| crystal | space group | functional | result | measured |
|---|---|---|---|---|
| tetragonal strontium carbide | - | MACE-MPA-0 (machine-learned potential) | volume 19 Å³ per atom | volume = 19.09 Å³/atom (diffraction) |
| Ba3BiO3Br3 | No. 62 | r²SCAN+rVV10 | formation energy -2.5 eV per atom | - |